Ce2Zn17 (R-3m, hexagonal axes, 57 atoms per cell, diffraction) | experimental | cell volume V 950.8 Å³
Co2ZrSn (L2_1, Fm-3m, Z = 4) | experimental | cell volume V 244 Å³
NaMnSnO4 (alloy, Pnma, Z = 4, 298 K, synchrotron powder diffraction) | experimental | cell volume V 317 Å³
Sc2O3 (D5_3 (bixbyite type), Ia-3, 80 atoms per cell) | experimental | cell volume V 938.3 Å³
Dy2Si3Rh (P63/mmc, Z = 4) | experimental | cell volume V 444.2 Å³
K4Nb8SiP4O34 (P-4m2, Z = 1, diffraction) | experimental | cell volume V 720.9 Å³
SrB4O7 (Pmn21, 24 atoms per cell, diffraction) | experimental | cell volume V 202.2 Å³
AgTmTe2 (trigonal, CuScS2 type, P3m1, Z = 1) | experimental | cell volume V 111.3 Å³
SrMgNiH4 (cubic, P213, 28 atoms per cell, powder, diffraction) | experimental | cell volume V 327.8 Å³
Gd3ReO8 (P21/c, 48 atoms per cell, diffraction) | experimental | cell volume V 600.2 Å³
LuBO3 (R-3c, hexagonal axes, 30 atoms per cell, diffraction) | experimental | cell volume V 339.2 Å³
BaTm2NiO5 (Immm, 18 atoms per cell, diffraction) | experimental | cell volume V 241.4 Å³
Fe2GeO4 (Fd-3m, 56 atoms per cell, diffraction) | experimental | cell volume V 595.4 Å³
SrC2 (C11, I4/mmm, 6 atoms per cell) | experimental | cell volume V 113.6 Å³
LiNiPO4 (olivine, orthorhombic, Pnma, 28 atoms per cell, single crystal, 300 K, Pnma setting, neutron diffraction) | experimental | cell volume V 274.3 Å³
Zr2Ag (I4/mmm, Z = 2, X-ray powder diffraction) | experimental | cell volume V 126.5 Å³
Sm4CdPt (F-43m, Z = 16, Guinier powder X-ray diffraction) | experimental | cell volume V 2678 Å³
PbFe12O19 (magnetoplumbite, P63/mmc, Z = 2) | experimental | cell volume V 693.7 Å³
N (hexagonal, P63/mmc, 4 atoms per cell) | experimental | cell volume V 94.28 Å³
CuH2PbSO6 (P21/m, Z = 2, diffraction) | experimental | cell volume V 249.8 Å³
Cs3YP2O8 (P21, 56 atoms per cell, 296 K, diffraction) | experimental | cell volume V 1063 Å³
NH4I (γ (B25), P4/nmm, Z = 2) | experimental | cell volume V 167.8 Å³
Cs2Ga6Ge3Te14 (P-3m1, Z = 1, 293 K, diffraction) | experimental | cell volume V 840.8 Å³
LiCO5N5H6 (P21/c, 72 atoms per cell, 200 K, diffraction) | experimental | cell volume V 722.8 Å³
H8C6NO2F (P41, Z = 4, 150 K, diffraction) | experimental | cell volume V 608.1 Å³
LaCrSb3 (orthorhombic layered LaCrSb3 type, Pbcm, Z = 4, 5 K, neutron powder diffraction) | experimental | cell volume V 499.7 Å³
LiScMo3O8 (P3m1, Z = 1, powder diffraction) | experimental | cell volume V 140.3 Å³
BaErAgS3 (C2/m, 24 atoms per cell, diffraction) | experimental | cell volume V 576.5 Å³
PbBi4Te7 (P-3m1, 12 atoms per cell) | experimental | cell volume V 404 Å³
NaLiNiPO4F (P21/c, Z = 4, 293 K, diffraction) | experimental | cell volume V 379.3 Å³
Cr2Te3 (trigonal Cr2S3 type, P-31c, 20 atoms per cell, 300 K, neutron diffraction) | experimental | cell volume V 485.5 Å³
ThMn2Ge2 (ThCu2Si2 type, I4/mmm, Z = 2, 77 K) | experimental | cell volume V 178.4 Å³